DFT results

When rhombohedral Al₂PSb in R3m is calculated with DFT (PBEsol), the volume is 24.6 Å³ per atom.
We ran r2SCAN+rVV10 on rhombohedral Lu₂Te in R3̄m and found that its volume is 28.9 Å³ per atom.
When orthorhombic YRuB₂ in Pnma is calculated with r2SCAN+rVV10, the volume is 12.3 Å³ per atom.
We ran DFT (r2SCAN) on tetragonal ZnGa₂S₄ in P4̄2m and found that its volume is 20.7 Å³ per atom.
We ran DFT (PBEsol) on zinc-blende CdS and found that its volume is 24.8 Å³ per atom. As measured, CdS (F-43m) has a volume of 24.81 Å³/atom (diffraction).
We ran rVV10 on cristobalite-type BPO₄ and found that its volume is 10.6 Å³ per atom. In experiments on it, the volume is 10.38 Å³/atom (diffraction).
We ran DFT (r2SCAN) on elpasolite-type K₂NaGaF₆ and found that its volume is 13.9 Å³ per atom.
We ran DFT (PBE) on VCoB8 in P2/m and found that its volume is 7.5 Å³ per atom.
When rhombohedral TlIrO₂ in R3̄m is calculated with HSE06+D3, the volume is 13.4 Å³ per atom.
We ran DFT (PBE) on pyrite-type OsSe₂ and found that its volume is 18.0 Å³ per atom. In the lab, OsSe2 (Pa-3) shows a volume of 17.52 Å³/atom (diffraction).
When orthorhombic HfZr₃Ni₂ in Fmm2 is calculated with DFT (r2SCAN), the volume is 18.2 Å³ per atom.
When ScO(OH) in Cmc21 is calculated with DFT (r2SCAN), the volume is 10.6 Å³ per atom.